Calculated properties

We ran PET-OMat-S (machine-learned potential) on NbIrCo in P63/mmc, hexagonal and found that its lowest optical phonon at the zone centre (negative if imaginary) is 103.1 cm⁻¹.

We ran r²SCAN on WPd12Ga3 in P4/mmm, tetragonal and found that its plasma frequency is 2.61 eV, its rms Fermi velocity is 2.88 ×10⁵ m/s, its resistivity times mean free path is 24.3 ×10⁻¹⁶ Ω m², its lowest plasma frequency is 1.63 eV, its highest plasma frequency is 2.98 eV and its resistivity times mean free path along best axis is 19.5 ×10⁻¹⁶ Ω m².

We ran r²SCAN on KPb(CO3)2 in C2/c, monoclinic and found that its permittivity at 633 nm (ε1) is 2.1 and its permittivity at 633 nm (ε2) is 0.25.

In the lab, unstrained In2S3 (I41/amd) shows a band gap of 2.12 eV (powder, optical characterisation). When In2S3 in R-3c (+1.5% uniaxial strain along [0001]) is calculated with WC, the calculated band gap is 0.3 eV.

We ran r2SCAN+rVV10 on non-crystalline Ga–Ge–Se (26 at.% Ga, 25 at.% Ge and 49 at.% Se) (remark: a learned potential made the glass) and found that its density is 4.87 g/cm³.

When a (11-20) slab of NiInGaF6 in P312, trigonal (outermost layer F, subsurface F, from the bulk band edges) is calculated with HSE06, the surface electron affinity is 2.4 eV.

When Na2ThAs2 in P-3m1, trigonal is calculated with r²SCAN, the lowest optical phonon at the zone centre (negative if imaginary) is 103.7 cm⁻¹, the mean electronic relative permittivity is 8.684 and the long-wavelength refractive index (mean over directions) is 2.947.

We ran r²SCAN on MnCo2AuN in P4/mmm, tetragonal and found that its absorption of a small sphere in water (400 to 700 nm) is 15 μm²/μm³ and its absorption of a small sphere in water (700 to 1350 nm) is 5.2 μm²/μm³.